Computed values

Crystal & Space group & Case & experiment & Method & Volume per atom [Å3/atom] \\
\hline
Hf4Ru5Li & P4/mmm & - & - & r²SCAN & 16 \\
KGeTaO$_5$ & C2/c & - & KGeTaO5 (Pna21): volume = 15.31 Å³/atom (diffraction) & MACE-MPA-0 (machine-learned potential) & 14 \\
Li$_6$CdPb & R$\bar{3}$m & - & - & r²SCAN & 18 \\
Ca$_2$PdAu$_3$In$_2$ & P3m1 & - & - & r2SCAN+SOC & 22 \\
Zn$_{0.375}$Ni$_{0.625}$TiO$_3$ & R$\bar{3}$ & chemically disordered alloy & - & r2SCAN+U & 10 \\
FeNiSb$_4$ & P2/m & - & - & r²SCAN & 21 \\
MgPd$_3$O$_4$ & Pm$\bar{3}$n & - & - & HSE06 & 11 \\
TaNb14Rh & P4/mmm & - & - & r²SCAN & 18 \\
Sr$_5$VN$_5$ & Pbcm & - & - & r²SCAN & 18 \\
IrMoO$_5$ & Amm2 & under 6 GPa pressure & - & PET-OMat-S (machine-learned potential) & 13 \\
HgMnTc$_2$O$_8$ & P$\bar{3}$m1 & - & - & r2SCAN+U+rVV10 & 18 \\
K$_2$BC$_3$N$_3$ & Fdd2 & - & - & r2SCAN+rVV10 & 17 \\
Ga5N2PSb2 & R3m & - & - & BEEF-vdW & 21 \\
Cs$_2$KI$_3$ & P$\bar{3}$m1 & - & - & MS0 & 55 \\
Pb$_2$SiC & R3m & - & - & PBEsol & 21 \\
silicon(IV) sulfide & I4/mcm & - & SiS2 (I-42d): volume = 21.34 Å³/atom (diffraction) & r²SCAN & 18 \\
Cu$_8$Sn & I4/mmm & - & - & r²SCAN & 13 \\
AuAg$_3$ & Pmm2 & - & - & LDA & 16 \\
germanium-III & - & (001) biaxial strain, ε = +1.5% & unstrained Ge (P43212): volume = 20.45 Å³/atom (diffraction) & HSE06 & 21 \\
Rb$_3$EuF$_7$ & Cm & - & - & r²SCAN & 21 \\
CrPt$_3$ & I4/mmm & - & CrPt3 (Pm-3m): volume = 14.52 Å³/atom (diffraction) & r²SCAN & 15 \\
SnGe$_4$Pb & Imm2 & under 3 GPa pressure & - & optB88-vdW & 28 \\
Ta$_5$Rh & P4/mmm & (001) biaxial strain, ε = -1% & - & SCAN+rVV10 & 17 \\
Zn$_6$GeO$_8$ & P$\bar{4}$2m & - & - & r²SCAN & 12 \\
Cd$_2$Sn$_2$BiAs$_3$ & C2 & - & - & SOGGA & 30 \\
MoCuNi$_2$ & I$\bar{4}$m2 & - & - & BEEF-vdW & 12 \\
Hf$_4$TaSe$_5$Te$_5$ & P3m1 & - & - & rev-vdW-DF2 & 27 \\
fct CoPt & - & - & volume = 13.34 Å³/atom (diffraction) & MACE-MPA-0 (machine-learned potential) & 14 \\
strontium carbonate & R3m & uniaxially strained by -0.75% along [0001] & unstrained SrCO3 (Pnma): volume = 12.84 Å³/atom (diffraction) & r²SCAN & 13 \\
YScIn6 & P4/mmm & - & - & optB88-vdW & 24 \\
YHfFe$_2$CGe$_2$ & Cm & under 5 GPa pressure & - & SG4 & 14 \\
ZrTiIr & Imma & - & - & PET-OMat-S (machine-learned potential) & 18 \\